## LiLa4Cd3 (space group I4/mmm)
r²SCAN results
atomic volume: 30.3 Å³ per atom

## CoNb (space group Pm-3m)
MS1 results
atomic volume: 14.6 Å³ per atom

## Cs3RbAu2H6 (space group P-3m1)
r2SCAN+rVV10 results
atomic volume: 24.3 Å³ per atom

## AgSn2Bi (space group R-3m)
r2SCAN+rVV10 results
atomic volume: 25.9 Å³ per atom

## Ba2Au2Sn (space group Immm)
r²SCAN results
atomic volume: 30.5 Å³ per atom

## Ni2PdPtGe2 (space group P4mm)
r²SCAN results
atomic volume: 13.5 Å³ per atom

## YScAlInN4 (space group Cm)
SevenNet-0 (machine-learned potential) results
atomic volume: 12.0 Å³ per atom

## Cs2CdGeS4 (space group I-4)
SCAN+rVV10 results
atomic volume: 30.0 Å³ per atom

## K2PdBi2 (space group Cmcm)
r2SCAN+rVV10 results
atomic volume: 33.3 Å³ per atom

## Ta4NiGe (space group P4/mcc)
r²SCAN results
atomic volume: 16.1 Å³ per atom

## NaGaTe2 (space group P-4m2), -0.5% biaxial strain in the (001) plane
PET-OMat-S (machine-learned potential) results
atomic volume: 35.2 Å³ per atom

## Rb3Hg2Br7 (space group Cmmm)
r2SCAN+rVV10 results
atomic volume: 34.4 Å³ per atom

## Pb5CdSe3S3 (space group P4/mmm)
r²SCAN results
atomic volume: 27.2 Å³ per atom

## TlTaF8 (space group Amm2)
WC results
atomic volume: 14.1 Å³ per atom

## K4Sn2Ge2As2SbP (space group Pm), 2/2 superlattice
SevenNet-l3i5 (machine-learned potential) results
atomic volume: 31.4 Å³ per atom

## SiSe2 (space group I-42d)
HSE results
atomic volume: 26.6 Å³ per atom
experiment: SiSe2 (Ibam): volume = 28.28 Å³/atom (diffraction)

## Ca3Cu4Ga4 (space group I-43m)
r²SCAN results
atomic volume: 19.0 Å³ per atom

## PbBe7S5Se3 (space group P3m1)
r2SCAN0+SOC results
atomic volume: 17.1 Å³ per atom

## InHF (space group C2/m)
r2SCAN+rVV10 results
atomic volume: 15.5 Å³ per atom

## Ba3La2Si3O12 (space group Ia-3d)
r²SCAN results
atomic volume: 15.4 Å³ per atom

## Hf2Ti4NiSb (space group Pm), +1.6% biaxial strain in the (100) plane
HSE results
atomic volume: 18.0 Å³ per atom

## Bi4S3Te3 (space group R3m)
r2SCAN+D3(BJ) results
atomic volume: 30.2 Å³ per atom

## HfZr2S2Se4 (space group P3m1), ε_biax = +1.5% in the (0001) plane
PET-OMAD-S+D3(BJ) (machine-learned potential) results
atomic volume: 22.3 Å³ per atom

## ZrTi3V8N4 (space group I4mm)
SG4 results
atomic volume: 11.8 Å³ per atom

## Hf3Mo2WN6 (space group R32)
r2SCAN+SOC results
atomic volume: 12.6 Å³ per atom

## CdZnSi2SbP3 (space group P1)
HSE results
atomic volume: 22.1 Å³ per atom

## TiWO4 (space group C2/m)
r²SCAN results
atomic volume: 12.3 Å³ per atom

## Rb2KHg2F7 (space group I4/mmm)
r²SCAN results
atomic volume: 19.5 Å³ per atom

## LiPd6Pt (space group Fm-3m)
r²SCAN results
atomic volume: 14.6 Å³ per atom

## MgCdS2 (space group R-3m)
LDA results
atomic volume: 22.9 Å³ per atom

## La4PtGa (space group P2_1/m)
r²SCAN results
atomic volume: 31.5 Å³ per atom

## HfZrCu2SnSiP2 (space group Pmm2), 1/1 superlattice
GGA-PBEsol results
atomic volume: 15.8 Å³ per atom